Computed values

Compound, Space group, Case, Theory, Remark, Result, experiment
Cs₂KTiBr₆, Immm, -, r2SCAN+U+rVV10, -, shortest Ti–Br bond length 2.58 Å; shortest K–Br bond length 3.05 Å; shortest Cs–Br bond length 3.97 Å, -
enargite (Cu₃AsS₄), -, "point defect Cu_As, at the allowed chemical potentials that minimize its formation energy", r2SCAN with HSE06 band edges, further charges may be stable, formation energy (E_F = E_g/2) 0.95 eV, -
RaCo₂(PO₄)₂, R3̄, -, r2SCAN+U, -, effective density of states for holes at T = 300 K 6.8e+20 cm^-3; separation of the two highest valence bands in the VBM spin channel 0.51 eV; E_VBM − E_VBM(opposite spin) 0.34 eV, -
C₂₆H₂₈CdN₄O₈, P1̄, -, r2SCAN+rVV10, -, elastic shear modulus 7.7 GPa; Young's modulus E 20.6 GPa; negative ratio of transverse to axial strain 0.33; calculated density 1.69 g/cc; bulk modulus 18.6 GPa; A^U 3.4, -
Sc2GeAt2, R-3m, -1% biaxial strain in the (0001) plane, r2SCAN+D3(BJ), doubtful: the gap is so narrow that the bands may be crossed or inverted, calculated min. direct gap 0.857 eV, -
Na4CaFe4(PO4)6, C2, -, r2SCAN+U, -, hull distance 0.0 meV atom⁻¹; calculated density 3.42 g/cc, -
scheelite-type BaWO₄, I4₁/a, -, r2SCAN+U, -, relative weight of four-phonon processes in the scattering of heat-conducting phonons at 300 K (r2SCAN+U Boltzmann transport) 9.0 %; enhancement of lattice thermal conductivity by isotopic purification at 300 K (r2SCAN+U) 0.32 %, -
MgPt₅As, P4/mmm, -, DFT (r2SCAN), -, volume 16 A^3/atom, -
CrVO₅, Pnma, -, r2SCAN+U, -, separation of the two highest valence bands in the VBM spin channel 0.00 eV, -
Au₃B₂, Imma, at the lattice parameters of Ir₃B₂, DFT (r2SCAN), -, mean distance to the closest neighbouring atom 2.147 Å; avg. 1NN shell distance (Au site) 2.193 Å, -
C₁₀H₁₀O₂, P1̄, -, r2SCAN+rVV10, -, per-atom electron population of the occupied C(2p) states 2.8; barycentre of the filled part of the C 2p band referenced to the valence band edge E_v -4.86 eV; per-atom electron population of the occupied H(1s) states 0.6; barycentre of the filled part of the H 1s band referenced to the valence band edge E_v -5.64 eV; per-atom electron population of the occupied O(2p) states 4.7; barycentre of the filled part of the O 2p band referenced to the valence band edge E_v -4.12 eV, -
AlSiCN, P3m1, -, DFT (r2SCAN), signs depend on the cell's orientation, d15 coefficient 2.2 pC/N; d22 coefficient 0.4 pC/N; d31 coefficient 1.1 pC/N; d33 coefficient -2.6 pC/N, -
SbS, P3̄m1, -, rev-vdW-DF2, -, E_form -0.3 eV per atom, -
Ag2PdSnF8, P-1, -, DFT (r2SCAN), -, electron polaron coupling constant α 9.71; mean energy of the longitudinal polar phonons 31 meV, -
Hf₂(CN₂)N₂, P3̄m1, "point defect Nᵢ, in equilibrium with the competing phases the host would decompose into", r2SCAN with HSE06 band edges, further charges may be stable, E_form at the VBM (q = -3) 9.53 eV, -
Fm3̄m PbSe(110) on F4̄3m GaP(110), -, -, r2SCAN+rVV10, -, work of separation 0.47 J/m2; shortest interatomic distance across the interface 2.47 Å; interfacial dipole energy -0.78 eV, -
RaCrP₂O₇, P1̄, -, hybrid DFT (HSE06), -, maximum absolute site-projected moment within Cr spheres 3.13 Bohr magnetons, -
CsBaPS₄, Pnma, -, r2SCAN+rVV10, -, cesium phonon band centre 55 cm^-1; barium phonon band centre 83 cm^-1; phosphorus phonon band centre 413 cm^-1; sulfur phonon band centre 227 cm^-1, -
LaVMn2, P3, -, DFT (r2SCAN), -, magnetic moment 0.1 μB/atom, -
rhombohedral Al₄C₃, R3̄m, -, MACE-MPA-0 (machine-learned potential), without LO-TO splitting, top zone-centre optical mode 768 cm^-1, "highest zone-centre phonon = 864.4 cm⁻¹ (powder, Raman)"
tetragonal Nb₄N₃, -, uniaxial strain ε = +0.75% along [110], PBEsol+DMFT, -, max. long-lived d moment (PM state) 0.067 Bohr magnetons; maximum equal-time d-shell moment 1.629 Bohr magnetons; quasiparticle mass enhancement 1.099, -
Sr₃Ga₂Ge₂, C2/m, -, DFT (r2SCAN), -, ρλ along the worst axis 60.5 ×10⁻¹⁶ Ω m², -
Ni₃Rh₄, Immm, -, DFT (r2SCAN), -, L* value 89; colour parameter a* 1; color parameter b* 1; chroma in the CIE L*a*b* colour space 2, -
Zr2CuSi, Pmn21, -, DFT (r2SCAN), -, magnetic moment 0.0 μB/atom, -
Tl₂UPu₂S₆, C2/m, -, r2SCAN+rVV10, -, site-resolved magnetic moment (U) 1.93 Bohr magnetons; site-resolved magnetic moment (Pu) 4.72 Bohr magnetons, -
CaLa₂Se₃, P3̄m1, -, DFT (r2SCAN), -, "calculated density 5.527 g/cc; mean distance to the closest neighbouring atom 2.988 Å; lattice parameter along the a axis 4.275 Å; cell parameter along the c axis 10.53 Å; ⟨d_NN⟩ (Ca site, 6-fold coordination) 2.978 Å", -
Sr₂CaMoO₆, P2₁/c, point defect Li_Sr, r2SCAN with HSE06 band edges, -, (0/1-) defect level above the top of the valence band 1.29 eV; (0/1-) defect level below the bottom of the conduction band 2.49 eV, -
Sc2Al, I4/mmm, -, DFT (r2SCAN), -, Al quadrupolar coupling constant C_Q (absolute value) 7.33 MHz; highest-frequency Al NQR line 2.20 MHz, -
La₂Ni₄Ge₃P, P4mm, -, DFT (r2SCAN), "metallic, and in good metals electrons carry most of the heat", B/G ratio 2.05; speed of sound (longitudinal) 5.00 km s⁻¹; transverse elastic wave velocity v_t 2.72 km s⁻¹; average acoustic velocity 3.03 km s⁻¹; Debye characteristic temperature 352 K; minimum lattice contribution to the thermal conductivity 0.88 W/(m K), "LaNi2P0.5Ge1.5 (alloy, I4/mmm): Debye temperature = 333.9 K (calorimetric, T^3 term of heat capacity)"
BaLaAu2Zn2, P-3m1, -, DFT (r2SCAN), "metallic, and in good metals electrons carry most of the heat", electronic thermal conductivity from the Wiedemann–Franz law at 300 K 26 W/(m K); B/G ratio 3.38; speed of sound (longitudinal) 3.02 km s⁻¹; transverse elastic wave velocity v_t 1.39 km s⁻¹; average acoustic velocity 1.57 km s⁻¹; Debye characteristic temperature 158 K; minimum lattice contribution to the thermal conductivity 0.37 W/(m K), -
ZrO₂, P4₂/nmc, point defect Niᵢ, r2SCAN with HSE06 band edges, further charges may be stable, (4+/2+) defect level above the top of the valence band 1.69 eV; (4+/2+) defect level below the bottom of the conduction band 4.02 eV; (2+/1+) defect level above the top of the valence band 3.47 eV; (2+/1+) defect level below the bottom of the conduction band 2.24 eV; (1+/0) defect level below the bottom of the conduction band 1.40 eV, -
Cs₂InCrCl₆, Fm3̄m, at the lattice parameters of Cs₂InCrBr₆, DFT (LDA), -, magnetic moment 0.3 μB/atom, -